Calculated properties

According to DFT (r2SCAN), Gd2Co2Br in P-6m2, No. 187 has a reflectance (450 nm) of 45 %, a reflectance (550 nm) of 43 %, a reflectance (633 nm) of 42 % and a reflectance (650 nm) of 41 %.
At the PET-OMat-S (machine-learned potential) level, ordered AlP0.8Sb0.2 in I-4m2, No. 119 shows a lowest optical phonon at the zone centre (negative if imaginary) of 65.33 cm⁻¹, a mean lattice thermal conductivity at 300 K of 26.35 W/(m K), a lattice thermal conductivity across the c axis at 300 K of 33.58 W/(m K) and a mean lattice thermal conductivity at 300 K with a single isotope of each element of 26.50 W/(m K).
At the HSE06, with r2SCAN's spin-orbit correction level, Mg3In4Te9 in C2, No. 5 (light: sun, lifetime: 1, gap: HSE06, bands: semilocal) shows a theoretical band gap in the cell of 1.59 eV.
At the DFT (r2SCAN) level, Y3InGa in Fmm2, No. 42 shows an energy of formation of -0.64 eV per atom.
At the DFT (r2SCAN) level, Mg6Cu6Zn in P6/mmm, No. 191 shows a states at the Fermi level of 0.30 per eV per atom.
At the hybrid DFT (HSE06) level, Mn3Cr4CmO12 in Im-3, No. 204 shows a sizes of the largest moments within atomic spheres (Cm) of 6.65 μB, a sizes of the largest moments within atomic spheres (Mn) of 3.41 μB and a sizes of the largest moments within atomic spheres (Cr) of 2.44 μB.
According to hybrid DFT (HSE06), ordered Sr0.2Ca0.8Ag in P4/mmm, No. 123 ((001) biaxial strain, ε∥ = +1%, ε⊥ = 0) (remark: doubtful) has a density of states within about 0.2 eV of the Fermi level of 0.613 states/eV per atom.
At the HSE06 with spin–orbit coupling level, CB electrons in CdZnSi2As4 in I-4, No. 82 shows a Seebeck coefficient at 600 K (doping 1e+18 per cm³) of -440 μV/K, a Seebeck coefficient at 600 K (doping 1e+19 per cm³) of -278 μV/K, a Seebeck coefficient at 600 K (doping 1e+20 per cm³) of -178 μV/K and a Seebeck coefficient at 600 K (doping 1e+21 per cm³) of -84 μV/K.
At the DFT (r2SCAN) level, a neutral Ga vacancy in GaAl2P3 in Cc (Ga-rich) shows a unrelaxed formation energy of 4.98 eV and a change of net moment of 3 μB.
At the DFT-PBEsol level, In4MnPd5 in P4/mmm (on the lattice of Mg4MnPd5) (remark: doubtful: two programs disagree under PBEsol) shows a density of states within about 0.2 eV of the Fermi level of 0.374 states/eV per atom and a largest spin moment on one atom of 3.761 μB.
According to DFT (r2SCAN), FeNi in I41/amd, No. 141 has a reflectance (450 nm) of 58 %, a reflectance (550 nm) of 65 %, a reflectance (633 nm) of 64 % and a reflectance (650 nm) of 63 %.
At the r2SCAN+rVV10 level, AuSb2Xe2F12 in P-1, No. 2 shows a hole mass (at 6° from [01−1]) of 9.2 m_e.
At the DFT (r2SCAN) level, full-Heusler Ba2AuSb (remark: without LO-TO splitting) shows a top optical phonon of 98 cm⁻¹.
According to HSE12s, niobium pentoxide in C2/m, No. 12 (+2% uniaxial deformation along [001]) has a theoretical smallest direct gap of 4.416 eV. In experiments on unstrained Nb2O5 (orthorhombic, Pbam), the band gap is 3.5 eV.
At the DFT (r2SCAN) level, NbRuPt in Cmcm, No. 63 shows a field gradient Vzz (Nb) of -2.68 ×10²¹ V/m², a field gradient's asymmetry (Nb) of 0.15, a quadrupole coupling size (Nb) of 20.7 MHz and a highest NQR line (Nb) of 3.45 MHz.
At the MACE-MPA-0 (machine-learned potential) level, Mg2CdO3 in P2/m, No. 10 shows a volume of 11.1 Å³ per atom.
According to DFT (r2SCAN), ScAuIn2 in P4/mmm, No. 123 has a states at Fermi level with spin-orbit coupling of 0.44 per eV per atom.
According to hybrid DFT (HSE06), a Nb-on-Th substitution in thorium oxyselenide in P4/nmm, No. 129 has a transition level above valence band (+1/0) of 0.40 eV, a transition level below conduction band (+1/0) of 1.21 eV, a transition level above valence band (0/-1) of 1.14 eV and a transition level below conduction band (0/-1) of 0.47 eV.
According to r2SCAN with HSE06 band edges, a vacant Cd site in Ag4CdSi2S7 in Cc, No. 9 (remark: further charges may be stable) has a transition level above valence band (-1/-2) of 0.73 eV and a transition level below conduction band (-1/-2) of 1.65 eV.
According to DFT (r2SCAN), PrCuIn in P-62m, No. 189 has a unscreened plasma energy of free electrons of 2.86 eV, a least unscreened plasma energy over polarisations of 2.30 eV, a lowest plasmon of 12.47 eV, a sunlight absorbed by an opaque piece of 44 %, a daylight through a 10 nm film of 22 % and a width of hyperbolic range of 0.00 eV.
According to r2SCAN0, Rb4Ge(P2Se6)2 in Pca21 has a volume of 31.8 Å³ per atom. Experiment gives it a volume of 30.18 Å³/atom (293 K, diffraction).
At the r2SCAN+rVV10 level, Zr7As8 in Fm-3m, No. 225 shows a net moment of 0.00 μB per atom.
According to hybrid DFT (HSE06), Tl2Cd2TeO6 in C2/m, No. 12 has a theoretical least direct gap of 2.54 eV, a theoretical band gap with spin-orbit coupling of 2.08 eV and a theoretical least direct gap with spin-orbit coupling of 2.47 eV.
According to r2SCAN+rVV10 with HSE06 band edges, Pd4S(001) on rhombohedral Al2O3(11-23) (remark: this method failed a lab check: a barrier's change between two metals on one substrate) has an electron barrier of 5.04 eV and a hole barrier of 3.16 eV.